DFT results

| Formula | Symmetry | Case | lab value | Method | Result |
|---|---|---|---|---|---|
| Sn3Pd4MgLa2 | P-4m2, #115 | - | - | DFT (r2SCAN) | energy above the ground-state hull 22 meV per atom; atomization energy per atom 4.42 eV atom⁻¹; electronic DOS g(EF) 0.51 per eV per atom; bare linear specific-heat coefficient γb 12.0 mJ/(mol K²); mass density 8.00 g/cm³; formation energy with SOC -0.845 eV atom⁻¹ |
| Zn4Cu8Ba | I4/mmm, #139 | - | - | DFT (r2SCAN) | energy above the ground-state hull 108 meV per atom; atomization energy per atom 3.01 eV atom⁻¹; electronic DOS g(EF) 0.45 per eV per atom; bare linear specific-heat coefficient γb 13.9 mJ/(mol K²); mass density 7.75 g/cm³ |
| half-Heusler PdZrGe | - | - | - | PET-OMAD-S (machine-learned potential) | minimum optical phonon frequency ω_min at the Γ point (imaginary modes negative) 183.4 cm^-1; directionally averaged linear coefficient of thermal expansion (CTE) at 300 K 7.628 10⁻⁶/K; average Grüneisen parameter at 300 K 1.469; CP(T = 300 K) 71.43 J/(mol K); entropy at 298.15 K 99.30 J/(mol K) |
| AlSr2O3F | P4/nmm, #129 | - | - | DFT (r2SCAN) | phonon contribution to the entropy (T = 50 K) 7.7 J/(mol K); phonon contribution to the entropy (T = 100 K) 35.7 J/(mol K); phonon contribution to the entropy (T = 200 K) 97.3 J/(mol K); phonon contribution to the entropy (T = 298 K) 148.4 J/(mol K); phonon contribution to the entropy (T = 600 K) 256.2 J/(mol K); phonon contribution to the entropy (T = 1000 K) 342.3 J/(mol K) |
| SrCa2P2 | P-3m1 | - | - | DFT (r2SCAN) | minimum optical phonon frequency ω_min at the Γ point (imaginary modes negative) 107.3 cm^-1; directionally averaged linear coefficient of thermal expansion (CTE) at 300 K 12.45 10⁻⁶/K; average Grüneisen parameter at 300 K 1.185; CP(T = 300 K) 117.95 J/(mol K); entropy at 298.15 K 160.90 J/(mol K) |
| CoOs3Sc2 | R-3m, #166 | - | - | PBEsol+DMFT | γel 14.964 mJ/(mol K²) |
| Ir5Mo | Cmmm, #65 | at 8 GPa | - | PBEsol+DMFT | γel 10.692 mJ/(mol K²) |
| CdI2-type PdTe2 | - | +1.5% (10-10) biaxial strain | PdTe2 (P-3m1): Sommerfeld coefficient 6 mJ/(mol K²) (from 0.4 to 3 K, from the normal state's heat capacity, on a single crystal) | PBEsol+DMFT | γel 3.462 mJ/(mol K²) |